Calculated properties

PtPdV (space group Fddd, No. 70) by r2SCAN+SOC (remark: doubtful: it includes the strain energy of another functional's geometry) => energy of formation -0.5 eV per atom
Zn₄Ag₃Pt (space group P4/mmm, No. 123) by HSE06 (remark: doubtful: it includes the strain energy of another functional's geometry) => energy of formation -0.2 eV per atom
Sn₃SrTe₄ (space group R3̄m, No. 166) by r2SCAN+rVV10 => energy of formation -0.7 eV per atom
Zn₂CdTe₃ (space group Cc, No. 9) by PBEsol => energy of formation -0.4 eV per atom
OsSb2 (space group Pnnm) by r2SCAN+rVV10 => energy of formation -0.1 eV per atom [experiment: formation enthalpy = -22.2 kJ/mol (powder, high-temperature direct synthesis calorimetry)]
RuCuAl2 (space group Cm) by HSE06 (remark: doubtful: it includes the strain energy of another functional's geometry) => energy of formation -0.6 eV per atom
Ni₂MgF₆ (space group P3̄1m, No. 162) by r2SCAN+U => energy of formation -2.8 eV per atom
Sc₂CI₂ (space group R3̄m, No. 166), started as R-3m by SevenNet-l3i5+D3(BJ) (machine-learned potential) => energy of formation -1.2 eV per atom
BiGdLaO₂ (space group P4/mmm, No. 123) by MACE-MPA-0 (machine-learned potential) => energy of formation -2.8 eV per atom
cubic Laves phase Zn₂Hf by vdW-DF2 => energy of formation -0.1 eV per atom
HfMgSiO₅ (space group Cc, No. 9) by r2SCAN+D3(BJ) => energy of formation -3.3 eV per atom
BeAg₈Pt₁₉Ni₈ (space group P3̄m1, No. 164) by r2SCAN => energy of formation -0.1 eV per atom
ZnSr₂Si₃ (space group Fmmm, No. 69) by r2SCAN => energy of formation -0.5 eV per atom
Zn₃BeSe₄ (space group R3m, No. 160) by r2SCAN => energy of formation -0.8 eV per atom
C8H24AsGaSi2 (space group P-1) by r2SCAN+rVV10 => energy of formation -0.2 eV per atom
UCuSb (space group P63/mmc) by MACE-MPA-0 (machine-learned potential) => energy of formation -0.1 eV per atom
Al₅P₃BiSb (space group R3m, No. 160) by SevenNet-0 (machine-learned potential) => energy of formation -0.3 eV per atom
Sr2ZrPbO6 (space group I4/m) by LDA (remark: doubtful: it includes the strain energy of another functional's geometry) => energy of formation -2.9 eV per atom
LaCaSe₂ (space group I4₁/amd, No. 141) by r2SCAN+rVV10 => energy of formation -2.3 eV per atom
C₁₆H₁₂Cl₂CuN₂O₆ (space group P1̄, No. 2) by r2SCAN+rVV10 => energy of formation -0.2 eV per atom
SbTeCl (space group P3m1) by r2SCAN+rVV10 => energy of formation -0.6 eV per atom
PtRh₆Mg₄As₆ (space group Im3̄m, No. 229) by r2SCAN => energy of formation -0.7 eV per atom
Li5Ti3S8 (space group R-3m) by r2SCAN => energy of formation -1.6 eV per atom
V7S8 (space group C2) by r2SCAN => energy of formation -1.3 eV per atom